Computed values

r²SCAN gives Bi2P4O13 in C2/c, #15 a vibrational free energy (50 K) of 91 meV/atom, a vibrational free energy (100 K) of 89 meV/atom, a vibrational free energy (200 K) of 80 meV/atom, a vibrational free energy (298 K) of 64 meV/atom, a vibrational free energy (600 K) of -16 meV/atom and a vibrational free energy (1000 K) of -173 meV/atom.

r²SCAN predicts that Fr2TeCl4 in I4/mmm, #139 has a r2SCAN gap without the coupling of 2.54 eV.

r2SCAN+rVV10 gives CsNa2BiCl6 in R3, #146 an energy above hull of 35 meV/atom, a cohesive energy of 3.18 eV/atom, a density of 3.42 g/cm³ and a formation energy with spin-orbit coupling of -1.786 eV/atom.

evGW0 from r2SCAN predicts that GaAl3Sb4 in Pmn21 has a least direct gap by evGW0 of 1.64 eV.

PBE0 predicts that As on Ge's site next to As on Ge's site in rutile GeO2 in P42/mnm has a transition level above valence band (+2/0) of 3.51 eV.

HSE gives NaBe2In3F8 in P-3m1, #164 a theoretical band gap of 3.88 eV.

r2SCAN+rVV10 with HSE06 band edges gives Mg at the Cu position in Cu2CdGeTe4 in I-42m, #121 (at the chemical potential limit most favorable to the defect) a formation energy with Fermi level in mid gap of 0.53 eV.

r²SCAN gives SrRu2Si2 in I4/mmm, #139 a volume of 18.4 Å³/atom.

GGA-PBEsol gives Y substituting for Sc in Sc4C3 in I-43d (1 in 32) a substitution energy of 0.78 eV.

HSE gives ZnMnIn2F6 in Fm-3m, #225 a theoretical least direct gap of 3.71 eV.

revPBE0 predicts that LiSeAsS in Pm has a theoretical band gap of 1.03 eV.

r²SCAN gives HfSnF6 in C2/m, #12 an electron mass (along b) of 0.85 m_e, an electron mass (along c) of 0.88 m_e and an electron mass (normal to the bc plane) of 1.1 m_e.

GGA-PBEsol predicts that delafossite CuInO2 in R-3m has a volume of 13.6 Å³/atom. As measured, it has a volume of 13.60 Å³/atom (diffraction).

r2SCAN+rVV10 predicts that KAuSe5 in Ibam has an energy above hull of 17 meV/atom, a cohesive energy of 2.98 eV/atom, a density of 5.29 g/cm³ and a formation energy with spin-orbit coupling of -0.368 eV/atom.

HSE predicts that CsSnI3 in Pnma, #62 (remark: it relaxed far from the starting structure) has a formation energy of -1.03 eV/atom.

r2SCAN+rVV10 gives NbIrS4 in Pmn21 (at 600 K) a frequency below which heat is carried in 100 nm grains (50%) of 76 cm-1 and a frequency below which heat is carried in 100 nm grains (90%) of 153 cm-1.

r2SCAN+rVV10 predicts that BaPdP2 in Amm2, #38 has a width of hyperbolic range of 0.00 eV and a mean interband ε2 from 800 to 2500 nm of 7.0.

a dielectric-dependent hybrid + spin-orbit coupling predicts that the PbTi0.5Zr0.5O3/Ba0.5Sr0.5Zr0.75Sn0.25O3 heterojunction, (001) orientation, at the in-plane lattice constant of Ba0.5Sr0.5Zr0.75Sn0.25O3 has a hole barrier from the first layer into the second of 1.358 eV, a theoretical first layer's gap of 3.084 eV and a theoretical second layer's gap of 5.932 eV.

r²SCAN gives CuHgSeCl in Pbam, #55 a vibrational free energy (50 K) of 21 meV/atom, a vibrational free energy (100 K) of 13 meV/atom, a vibrational free energy (200 K) of -17 meV/atom, a vibrational free energy (298 K) of -58 meV/atom, a vibrational free energy (600 K) of -227 meV/atom and a vibrational free energy (1000 K) of -511 meV/atom.

r²SCAN gives Au6Sn2Sb in C2/m, #12 a states at the Fermi level of 0.33 per eV per atom.

r2SCAN+U+rVV10 gives Fr2CrBr4 in I4/mmm, #139 a theoretical band gap of 0.00 eV.

r²SCAN gives Li2PaTaO6 in P21/c, #14 an energy above hull of 66 meV/atom, a cohesive energy of 6.57 eV/atom, a density of 7.28 g/cm³ and a formation energy with spin-orbit coupling of -3.128 eV/atom.

BEEF-vdW predicts that Ru2PtGa3 in P4/mmm, #123 has a density of states within about 0.4 eV of the Fermi level of 0.491 states/eV per atom.

r²SCAN predicts that MoMnB3 in Cmcm has a unscreened plasma energy of free electrons of 4.89 eV, a least unscreened plasma energy over polarisations of 3.54 eV, a plasmonic quality −ε1/ε2 at 633 nm of 0.16, a sunlight absorbed by an opaque piece of 37 %, a daylight through a 10 nm film of 19 % and a width of hyperbolic range of 0.00 eV.